Simulation summary

crystal & symmetry & method & atomic volume [Å^3/atom] & measured \\
\hline
titanium monosulfide (TiS) & P$\bar{6}$m2 & DFT (PBEsol) & 14.3 & TiS (R-3m): volume = 14.86 Å³/atom (diffraction) \\